According to r²SCAN, Lu<sub>9</sub>Fe<sub>5</sub>C<sub>9</sub> (lutetium iron carbide) [P2<sub>1</sub>/m, #11] has an average volume per atom of 14 Å³ per atom.
According to HSE, Ga3PAs2 [C2221] has an average volume per atom of 22 Å³ per atom.
According to r²SCAN, PtMn intermetallic [Pm-3m, #221] (remark: not the ground state) has an average volume per atom of 15 Å³ per atom. Experiment gives PtMn (P4/mmm) a volume of 14.66 Å³/atom (diffraction).
At the r2SCAN0 level, Hf2ZrO6 [C2/m] shows an average volume per atom of 14 Å³ per atom.
According to r²SCAN, Li1 Na1 Pb1 Se4 Zn1 [Pc, #7] has an average volume per atom of 28 Å³ per atom.
At the r2SCAN+U level, Ti<sub>11</sub>O<sub>18</sub> (titanium oxide) [P1, #1] shows an average volume per atom of 11 Å³ per atom.
At the GGA-PBEsol level, CuPt<sub>4</sub> intermetallic [I4/m, #87] (-1.6% equibiaxial strain in (001)) shows an average volume per atom of 14 Å³ per atom.
At the r2SCAN+U level, Ba<sub>2</sub>InMoO<sub>6</sub> (barium indium molybdenum oxide) [I4/mmm, #139] shows an average volume per atom of 14 Å³ per atom.